DFT results

Within HSE, TlCu2AsCl6 [R-3] is found to have a computed band gap Eg of 3.03 eV.

Within HSE, a disordered solid solution of CaAl0.25V1.75O4 [P21/c] is found to have a computed band gap Eg of 2.64 eV.

CeGaSe2 [P21/m] was studied in HSE, where its computed band gap Eg equals 2.02 eV.

MgAgZn2 [I4/mmm] was studied in GGA-PBEsol, where its computed band gap Eg equals 0.00 eV.

Within HSE, Ba3Ge2Bi [Pmc21] is found to have a computed band gap Eg of 0.00 eV.

IrSbAs [P21/c] was studied in r²SCAN+rVV10, where its computed band gap Eg equals 0.28 eV. Measurements on IrSbAs (phase not stated) find a band gap of 0.4 eV (ceramic, approximate thermal gap, sintered sample, data up to 800 K, resistivity versus temperature).

Rb2TeSeS4 [P1] was studied in evGW@r²SCAN, where its computed band gap Eg equals 2.70 eV.

PdAgZn [I4mm] was studied in r²SCAN, where its computed band gap Eg equals 0.00 eV.

AgCu2TiS4 [I-42m] was studied in HSE, where its computed band gap Eg equals 0.00 eV.

La2Pt5Si2 [P4/mmm] was studied in HSEsol, where its computed band gap Eg equals 0.00 eV.

Ba2AuIn3 [Cm] (at 8 GPa) was studied in r²SCAN+SOC, where its computed band gap Eg equals 0.00 eV.

Ta2Nb3W [Cmmm] was studied in WC, where its computed band gap Eg equals 0.00 eV.

Within evGW@r²SCAN, antifluorite K2ReCl6 [Fm-3m] (+3% uniaxial strain along [001], other dimensions held) (remark: not the ground state) is found to have a computed band gap Eg of 4.81 eV.

Within r²SCAN, Li2CuSb [Cmcm] is found to have a computed band gap Eg of 0.00 eV.

Within B1WC, Mo2W2S7Te [P3m1] (+1.6% uniaxial deformation along [11-20]) is found to have a computed band gap Eg of 1.15 eV.

Within GW (G0W0@r²SCAN), TiAuGa [F-43m] (at the lattice parameters of HfAuGa) is found to have a computed band gap Eg of 0.68 eV.

Ca8Pt2Ge [Cm] was studied in r²SCAN, where its computed band gap Eg equals 0.00 eV.

Within HSE, a random alloy of Mg0.625Cu0.375O [Fm-3m] (remark: The cell didn't keep the structure that is given, since it was strained by 6%, so its values are those of a distorted form) is found to have a computed band gap Eg of 3.08 eV.

HgTa2O6 [P42/mnm] was studied in r²SCAN, where its computed band gap Eg equals 2.76 eV.

Ag2Sc2S3Se [C2] was studied in TPSS, where its computed band gap Eg equals 1.79 eV.

Li2PbGeS4 [I-42m] was studied in HSE, where its computed band gap Eg equals 3.05 eV. As measured, it has a band gap of 2.41 eV.

Ni5Rh4Zn [C2/m] was studied in r²SCAN, where its computed band gap Eg equals 0.00 eV.

Within HSE, Na2PbF6 [P-31m] is found to have a computed band gap Eg of 5.65 eV.

Within r²SCANh, ZnTiMoO6 [P-421m] is found to have a computed band gap Eg of 2.66 eV.

Within r²SCAN, TiW7 [R-3m] is found to have a computed band gap Eg of 0.00 eV.

AcSi7P10 [P1] was studied in r²SCAN, where its computed band gap Eg equals 0.00 eV.

Within r²SCANh, Ca5P3 [C2/m] is found to have a computed band gap Eg of 0.29 eV.

Within r²SCAN+rVV10, ZnCdAl2Cl8 [P1] is found to have a computed band gap Eg of 3.63 eV.

C16H20FNO2 [P1] was studied in HSE, where its computed band gap Eg equals 5.35 eV.

Tl2BaSn2Te4 [C2/m] (+3% uniaxial deformation along [010]) was studied in r²SCAN+rVV10, where its computed band gap Eg equals 0.66 eV.

TiNb2Sn [P42/mmc] was studied in r²SCAN, where its computed band gap Eg equals 0.00 eV.

CON2S2 [P212121] was studied in HSE, where its computed band gap Eg equals 3.23 eV.